First-principles data

compound  symmetry  system  theory  remark  result  measured
monoclinic AuIrSe4  P2/m  -  r²SCAN shifted to the HSE06 gap  -  computed offset of the absorption onset above the band gap 0.66 eV; direct absorption onset at α = 10 μm⁻¹ 1.49 eV; optical absorption coefficient for vertical transitions at a wavelength of 589 nm 30 per μm; ideal PCE at 0.5 μm absorber thickness (direct transitions only) 12.0 %  -
monoclinic GeSc2S4  C2/m  at the lattice parameters of GeIn2S4  HSE06  -  computed minimum direct band gap 1.968 eV  -
triclinic La13Gd3O24  P1  -  r2SCAN  -  bulk/shear modulus ratio 2.75; compressional wave velocity 5.43 km/s; v_t 2.69 km/s; average sound velocity 3.02 km/s; Debye temperature 343 K; minimum phonon thermal conductivity 0.88 W/(m K)  -
tetragonal MnPt12Sn3  P4/mmm  -  r2SCAN  -  heat of formation -0.42 eV/atom  -
monoclinic indium monosulfide  C2/m  -  rVV10  without LO-TO splitting  maximum zone-center phonon frequency (no LO-TO splitting) 287 cm⁻¹  InS (Pnnm): highest zone-centre phonon 317.6 cm⁻¹ (single crystal, 300 K, Raman scattering)
orthorhombic Sr6Pt(CN2)2N3  P2_12_12  -  r2SCAN  -  elastic stiffness C44 19.5 GPa; elastic stiffness C55 23.0 GPa; elastic stiffness C66 31.2 GPa  -
trigonal Sb4TeSe3Br4  P3m1  -  MACE-MPA-0+D3(BJ) (machine-learned potential)  -  mean atomic volume 31.5 Å³ per atom  -
RbSrTiCl6  Cc  -  r²SCAN+U+rVV10  -  electron effective mass along [100] 5.8 m_e; electron effective mass along the b axis 32 m_e  -
trigonal Ba3Rh2HfO9  P-3m1  -  r2SCAN  -  r.m.s. amplitude of thermal vibration of O along the c-axis at T = 298 K 0.087 Å; root-mean-square displacement of oxygen perpendicular to the c axis at 298 K 0.090 Å  -
tetragonal Ca2Pt3CuGa4  P-4m2  -  r2SCAN  -  ⟨V_Bader⟩(Ca) 13.7 Å^3; ⟨V_Bader⟩(Pt) 26.8 Å^3; ⟨V_Bader⟩(Cu) 16.1 Å^3; ⟨V_Bader⟩(Ga) 15.4 Å^3  -
Sc7Sn3C2  Cmmm  -  r2SCAN  -  C 2p orbital occupancy per atom 3.5; C 2p-band center vs. E_F (occupied states) -2.94 eV  -
orthorhombic MgNi2O3  Immm  at a temperature of 600 K  r²SCAN+U  -  lattice thermal conductivity (κ_l) along [100] 16 W/(m K); κ_L,b 15 W/(m K); κ_ph ∥ c 14 W/(m K)  -